Simulation summary

Q: What does r2SCAN+D3(BJ)-ATM give for cubic KNbO₃?
A: The theoretical smallest direct gap is 2.641 eV.

Task: estimate the r2SCANh result for Li₂ZnSiTe₄ (space group I4̄2m).
Answer: theoretical smallest direct gap 1.888 eV

Q: What does DFT-r2SCAN give for In₄Ga₃N₇ (space group R3m)?
A: The theoretical smallest direct gap is 0.343 eV.

Q: What does DFT-r2SCAN give for Pb₂CdO₃ (space group I4/mmm)?
A: The theoretical smallest direct gap is 1.562 eV.

Task: estimate the GW (G0W0 from r2SCAN) result for OsO4 (space group C2/c) (at 1.5 GPa).
Answer: theoretical smallest direct gap 6.401 eV and median energy of the optical transitions 9.541 eV

Q: What does r2SCAN0 give for chalcopyrite ZnGeAs₂ (space group I4̄2d)?
A: The theoretical smallest direct gap is 1.768 eV.
Measurements on it find a band gap of 1.15 eV.

Q: What does DD-r2SCANH give for Ag₂Al₂STeSe₂ (space group C2)?
A: The theoretical smallest direct gap is 2.731 eV.

Task: estimate the HSE12s result for LaHfPO6 (space group P312) (on the lattice of LaHfSbO6).
Answer: theoretical smallest direct gap 4.619 eV

Q: What does TASK give for Na₄AlGa₃O₈ (space group P1)?
A: The theoretical smallest direct gap is 5.530 eV.

Q: What does DD-r2SCANH give for KNaBeGeCl₆ (space group R3) (under biaxial strain of -2% in the (0001) plane)?
A: The theoretical smallest direct gap is 7.226 eV.

Q: What does LC-ωPBE give for CsAlMo2O8 (space group P-3m1)?
A: The theoretical smallest direct gap is 11.30 eV.

Task: estimate the evGW@r2SCAN result for CsZn₂BO₃Cl₂ (space group R32) (under biaxial strain of -1.5% in the (0001) plane).
Answer: theoretical smallest direct gap 8.057 eV

Task: estimate the DFT-HSE06 result for a (110) slab of AgHS (space group Ama2) (4.3 Å slab).
Answer: theoretical smallest direct gap 3.907 eV

Q: What does PBE0 give for Al₂BP₃ (space group P3m1) (under 3 GPa)?
A: The theoretical smallest direct gap is 2.893 eV.

Task: estimate the HSEsol result for a (010) slab of Pb₄SnSe₂Te₃ (space group Cm) (8.9 Å slab).
Answer: theoretical smallest direct gap 1.469 eV

Q: What does DFT-r2SCAN give for stannite-type Cu₂HgSiTe₄ (under biaxial strain of +2% in the (110) plane) (remark: doubtful: the gap is so narrow that the bands may be crossed or inverted)?
A: The theoretical smallest direct gap is 0.162 eV.

Q: What does DFT-HSE06 give for RbMnSb (space group P4/nmm)?
A: The theoretical smallest direct gap is 1.642 eV and the largest spin moment on one atom is 4.314 μB.
Measurements on it find an ordered moment of 4.22 μB (for Mn, at 9.9 K, by neutron diffraction).

Task: estimate the r2SCAN+D3(BJ) result for Bi₂Al₂Te₃S₃ (space group Pm).
Answer: theoretical smallest direct gap 0.783 eV

Q: What does ωB97X give for Pb₄SSe₂Te (space group P4/mmm)?
A: The theoretical smallest direct gap is 4.227 eV.

Task: estimate the DFT-HSE06 result for Na₆CrS₄ (space group P6₃mc) (ferromagnetic (0001) planes stacked antiferromagnetically).
Answer: theoretical smallest direct gap 1.891 eV and largest spin moment on one atom 3.538 μB

Q: What does DFT (LDA) give for BaAlGaSe₄ (space group Ama2)?
A: The theoretical smallest direct gap is 2.360 eV.

Task: estimate the GW (G0W0 from PBE) result for Mo₂SSe₃ (space group P3m1) (under biaxial strain of -1.5% in the (0001) plane).
Answer: theoretical smallest direct gap 1.639 eV

Task: estimate the TASK result for InAlN₂ (space group P3m1) (ε = +1.6% along [11̄00], all other strain components zero).
Answer: theoretical smallest direct gap 1.876 eV
Experiment gives Al0.5In0.5N (alloy, wurtzite, P63mc) an optical gap of 2.56 eV (film, sputtered on sapphire, degenerate n-type 10^20-10^21 cm-3, Burstein-Moss shifted).

Task: estimate the GW (G0W0 from r2SCAN) result for LaSc₃As₄Se₄ (space group Pm) (under biaxial strain of +1.5% in the (010) plane).
Answer: theoretical smallest direct gap 1.016 eV